| compound | space group | measured | functional | volume [Å³ per atom] |
|---|---|---|---|---|
| Sr2NbO4 | Pbam | - | r2SCAN+rVV10 | 14 |
| YAuSn | P63mc | volume = 22.87 Å³/atom (diffraction) | r2SCAN | 24 |